Calculated properties

- tetragonal Ba<sub>3</sub>InS<sub>4</sub>Cl (space group I4/mcm), on the r2SCAN+rVV10 structure: TASK calculated energy gap 4.2 eV
- tetragonal AgCuZnSiTe<sub>4</sub> (space group I-4): PBEsol direction-averaged hole mass m<sub>h</sub> (harmonic mean) 0.142 m0, polycrystalline shear modulus in the Voigt-Reuss-Hill approximation 21.72 GPa, E<sub>VRH</sub> 57.53 GPa, elastic constant C<sub>11</sub> 73.54 GPa, elastic constant C<sub>12</sub> 44.36 GPa, elastic constant C<sub>13</sub> 45.72 GPa
- cubic BN (space group F-43m), S<sub>N</sub>-V<sub>N</sub> complex: HSE06 (remark: S_N–v_N(0) can rearrange into a lower defect; S_N–v_N(-2) can rearrange into a lower defect; S_N–v_N(-2) has rearranged away from the named sites; S_N–v_N can rearrange into a lower defect) charge-state transition level (0/2-) referenced to the VBM 5.06 eV, charge-state transition level (0/2-) under the CBM 0.73 eV
- HfWCSi (space group R3m): PBEsol atomic volume 14 Å3/atom
- Hf2Co7 (space group Fmmm): r2SCAN ΔH<sub>f</sub> -0.2 eV atom⁻¹
- Pb3Bi2Po2S4 (space group R-3m): r²SCAN+rVV10 average Pb Bader charge 1.05 e, average Bi Bader charge 0.83 e, average Po Bader charge -0.33 e, average S Bader charge -1.04 e
- AlB2-type ScZn<sub>2</sub>, (11-20)-oriented surface, 6.4 Å film: r2SCAN calculated energy gap 0.0 eV
- orthorhombic Ho<sub>2</sub>Ru<sub>3</sub>Ge<sub>5</sub> (holmium ruthenium germanide) (space group Ibam): r2SCAN (remark: metallic, and in good metals electrons carry most of the heat) ratio of bulk modulus to shear modulus 1.97, v<sub>l</sub> 5.16 km s⁻¹, v<sub>t</sub> 2.84 km s⁻¹, mean sound speed 3.16 km s⁻¹, T<sub>D</sub> 364 K, minimum lattice thermal conductivity 0.90 W m⁻¹ K⁻¹
- La3CuGeSe7 (space group P63): r²SCAN+rVV10 hydrostatic pressure coefficient of the energy gap -14.7 meV/GPa, calculated volumetric deformation potential of the energy gap 0.85 eV, calculated dE_g^dir/d ln V 0.78 eV, bulk modulus (K) 58.1 GPa
- orthorhombic YBO<sub>3</sub> (space group Cmcm): r2SCAN hydrostatic pressure coefficient of the energy gap 23.0 meV/GPa, calculated volumetric deformation potential of the energy gap -3.98 eV, calculated dE_g^dir/d ln V -4.22 eV, bulk modulus (K) 173 GPa; vs measured: YBO3 (monoclinic pseudo-vaterite, C2/c): bulk modulus = 164 GPa (high-pressure powder XRD)
- BaY2Se3 (space group P-3m1), on the lattice of BaLa2Se3: r2SCAN lowest q = 0 optical phonon frequency ν<sub>opt</sub> (minus sign if imaginary) 62.10 cm-1
- Sb2SiTe4 (space group R-3m): HSE06+SOC thermopower S (undoped, c direction, 300 K) 134 μV K⁻¹, thermopower S (undoped, c direction, 600 K) 254 μV K⁻¹
- tetragonal ZrMoN (zirconium molybdenum nitride) (space group P4/nmm), V<sub>N</sub><sup>×</sup>, N-rich: r2SCAN E<sub>form</sub> 3.6 eV
- tetragonal intermetallic V<sub>7</sub>Sn (space group I4/mmm): r2SCAN Im ε<sub>inter</sub> at ħω = 0.5 eV 61, Im ε<sub>inter</sub> at ħω = 0.75 eV 46, Im ε<sub>inter</sub> at ħω = 1 eV 45, Im ε<sub>inter</sub> at ħω = 1.25 eV 42, Im ε<sub>inter</sub> at ħω = 1.5 eV 33, Im ε<sub>inter</sub> at ħω = 2 eV 22
- monoclinic K<sub>4</sub>AuHCl<sub>2</sub> (space group P2/m): PBEsol+D3 ΔH<sub>f</sub> -1.1 eV atom⁻¹
- monoclinic Ag<sub>2</sub>IF·H<sub>2</sub>O (space group P2<sub>1</sub>), conduction electrons: r²SCAN+SOC thermopower at 300 K for a doping level of 1e+18 cm⁻³ -332 μV K⁻¹, thermopower at 300 K for a doping level of 1e+19 cm⁻³ -150 μV K⁻¹, thermopower at 300 K for a doping level of 1e+20 cm⁻³ -42 μV K⁻¹
- Ti2ON2 (space group P1): r²SCAN shifted to the HSE06 gap calculated offset of the absorption onset above the band gap 0.56 eV, photon energy at which the direct absorption coefficient reaches 10 μm⁻¹ 2.98 eV, direct optical absorption coefficient α at λ = 589 nm 0.041 per μm, ideal solar cell efficiency for a 0.5 μm thick absorber with direct absorption only 10.9 %
- α-quartz SiO2 (space group P3221), C on Si's site next to Zr on Si's site: HSE06 net spin magnetic moment m<sub>s</sub> at defect charge +1 1 Bohr magnetons, net spin magnetic moment m<sub>s</sub> at defect charge 0 0 Bohr magnetons, net spin magnetic moment m<sub>s</sub> at defect charge -1 1 Bohr magnetons
- tetragonal intermetallic ZrGaAl<sub>2</sub> (space group I4/mmm), at 15 GPa: rVV10 lowest q = 0 optical phonon frequency ν<sub>opt</sub> (minus sign if imaginary) 93.51 cm-1
- monoclinic intermetallic Ni<sub>5</sub>Pt (space group C2/m), (110)-oriented surface, top layer Ni, then Ni, Ni and Pt and, on the other side, top layer Ni, then Ni and Pt: r2SCAN mean surface energy γ 2.38 J m⁻², isotropic part of the mean tensile surface stress 1.3 N/m
- tetragonal MgCdGe<sub>2</sub>As<sub>4</sub> (space group I-4), (001)-oriented surface, top layer a half layer of CdGe, then 2 As, from the bulk band edges: HSE06 conduction band minimum below the vacuum level 4.1 eV
- Mg2V3O8 (space group C2/m), (100) surface, 9.8 Å film: HSE06 (remark: doubtful: the cell isn't fully relaxed) magnetic moment per atom 0.2 μB per atom
- tetragonal BeZnSn<sub>2</sub>As<sub>4</sub> (beryllium zinc tin arsenide) (space group I-42m): r²SCAN+rVV10 maximum directional lattice thermal conductivity at 300 K from the Boltzmann transport equation with r2SCAN 21.88 W m⁻¹ K⁻¹
- cubic intermetallic V<sub>15</sub>Pt (space group Pm-3m): r2SCAN per-atom electron population of the occupied V(3d) states 4.0, V 3d-band center vs. E<sub>F</sub> (occupied states) -1.39 eV, per-atom electron population of the occupied Pt(5d) states 8.8, Pt 5d-band center vs. E<sub>F</sub> (occupied states) -4.71 eV